DFT results

cyclooctasulfur monoxide (S8O) (space group Pca21, no. 29) by r2SCAN+rVV10 → mean atomic volume 23.2 Å^3/atom [experimental value: volume 23.66 Å³/atom (diffraction)]
CdBa2Ge2O7 (space group P-421m, no. 113) by r2SCAN shifted to the HSE06 gap → direct optical absorption onset E_onset at 1 μm⁻¹ 4.79 eV, theoretical optical absorption onset relative to E_g 0.18 eV, direct optical absorption onset E_onset at 10 μm⁻¹ 5.48 eV, coefficient of direct absorption for 589 nm light 0.00 per μm, limiting efficiency of a 0.5-micrometre-thick solar cell based on the direct absorption spectrum 0.0 %
AlInAuCa (space group C2/m, no. 12) by r²SCAN → Fermi-level density of states g(E_F) in the presence of SOC 0.30 per eV per atom
YRb3I6 (space group R-3, no. 148) by PET-OMat-S (machine-learned potential) → ΔH_f -1.61 eV/atom
NbBaFrS4 (space group P21/m, no. 11) by r2SCAN+rVV10 → effective electron mass in the b direction 2.0 mₑ, electron effective mass in a direction tilted 6 degrees from the a axis 3.1 mₑ, electron effective mass at 6° from the normal to the ab plane 5.0 mₑ
ordered Ba0.75Sr0.25Si2O2N2 (space group P1, no. 1), mobile holes (h⁺) by HSE06 + SOC → maximum power factor per unit relaxation time (PF/τ) at 300 K 3.7 ×10¹⁰ W/(m K² s), maximum power factor per unit relaxation time (PF/τ) at 600 K 8.5 ×10¹⁰ W/(m K² s), maximum power factor per unit relaxation time (PF/τ) at 900 K 14 ×10¹⁰ W/(m K² s)
Ti2AlC/zinc sulfide (001) Schottky junction by r²SCAN → interfacial energy -1.07 J m-2
V6BaO11 (space group P63/mmc, no. 194) by PBE+D3 → ΔH_f -2.45 eV/atom
Pd5Au2Cu (space group I4/mmm) by WC → mean atomic volume 14.8 Å^3/atom
PtBiTe (space group P213, no. 198) by r2SCAN+rVV10 → density of states at the Fermi level 0.46 per eV per atom
ZnPdTi (space group I4mm, no. 107) by r²SCAN (remark: metallic, and in good metals electrons carry most of the heat) → bulk modulus divided by modulus of rigidity 3.72, speed of longitudinal sound waves 4.97 km s⁻¹, shear sound velocity 2.21 km s⁻¹, mean sound speed 2.50 km s⁻¹, Debye characteristic temperature 302 K, minimum lattice thermal conductivity 0.86 W/m-K
ZnYCsTe3 (space group Cmcm, no. 63) by HSE06+D3 → net spin moment 0.00 μ_B/atom